DFT results

| Formula | Space group | Case | measured | Method | Remark | Result |
|---|---|---|---|---|---|---|
| monoclinic ordered Cd0.5Zn0.5Te0.75Se0.25 | C2, #5 | - | - | r²SCAN and r²SCAN+rVV10 | signs depend on the cell's orientation | Pockels coefficient r63 -2.46 pm/V; Pockels coefficient r22 -0.14 pm/V |
| tetragonal CaCuSeF | P4/nmm, #129 | - | - | DFT-r2SCAN | - | average Bader volume of Ca 12.3 Å^3; average Bader volume of Cu 13.2 Å^3; average Bader volume of Se 26.8 Å^3; average Bader volume of F 12.9 Å^3 |
| tetragonal Sc3Ga2Ge3 | I4cm, #108 | - | - | DFT-r2SCAN | - | optical reflectivity R at 450 nm 56 %; optical reflectivity R at 550 nm 58 %; optical reflectivity R at 633 nm 58 %; optical reflectivity R at 650 nm 58 % |
| monoclinic Sr2PtTeO6 | C2/m, #12 | - | - | DFT-r2SCAN | - | Te–O nearest-neighbor distance 1.90 Å; Pt–O nearest-neighbor distance 2.02 Å; Sr–O nearest-neighbor distance 2.46 Å |
| Na3Ir(NO2)6 | R-3m | - | - | DFT-r2SCAN | - | strongest infrared line wavenumber 1460 cm^-1; intensity of the strongest IR band 3547 km/mol; ΣI_IR 8460 km/mol; highest polar LO phonon frequency 1536 cm^-1 |
| CrTi2Se4 | C2/m | - | - | DFT-r2SCAN | - | magnetisation μ0M 0.49 T; Fermi-level spin polarization 88 % |
| tetragonal ScCrRh4Al2 | P4/mmm, #123 | - | - | DFT-PBEsol | - | current-weighted carrier mean free path ℓ (300 K) 6.1 nm; magnitude of the current spin polarization 0.0 % |
| tetragonal VCr2Ge | P42/mmc, #131 | - | - | DFT-r2SCAN | - | average Bader volume of V 10.8 Å^3; average Bader volume of Cr 11.7 Å^3; average Bader volume of Ge 16.8 Å^3 |
| rhombohedral LiAmSe2 | R-3m, #166 | - | - | DFT-HSE06 | - | calculated smallest valence-to-conduction band separation at the same k-point 1.60 eV |
| trigonal Hf2(CN2)N2 | P-3m1, #164 | - | - | r²SCAN+rVV10 | - | B0 183 GPa |
| rhombohedral ordered Y3Sc0.5Ga0.5N4 | R-3m, #166 | neutral V_{Y} defect (site 3 of 3), 48-atom supercell | - | mBEEF | doubtful: the moment doesn't fit the electron count, so bands are partly filled on this k-mesh | total spin moment ms of the cell 2.204 Bohr magnetons; highest spin magnetic moment among all atomic sites 0.322 Bohr magnetons |
| tetragonal tin monoxide (001) deposited on half-Heusler LiAlSi(100) | - | - | - | r²SCAN+rVV10 with HSE06 band edges | - | valence band offset ΔEv (positive if lower in the substrate) -0.07 eV; conduction band offset ΔEc (positive if lower in the substrate) -0.29 eV |
| beta-zinc molybdate | - | Ge_{Mo} defect, site fraction 1/4 | - | DFT-PBEsol | - | total spin moment ms of the cell 2 Bohr magnetons; highest spin magnetic moment among all atomic sites 0.431 Bohr magnetons |
| hexagonal Sc5Al4 | P63/mcm, #193 | - | - | DFT-r2SCAN | - | DOS(EF) 0.84 per eV per atom |
| monoclinic TlFeS2 | C2/m, #12 | - | - | DFT-r2SCAN | - | average Bader charge of Tl 0.67 e; average Bader charge of Fe 1.08 e; average Bader charge of S -0.88 e |
| tetragonal potassium pentafluorotellurate | P4/nmm, #129 | - | KTeF5 (Pbcm): volume = 17.48 Å³/atom (diffraction) | DFT-r2SCAN | - | V/N 16.4 Å^3/atom |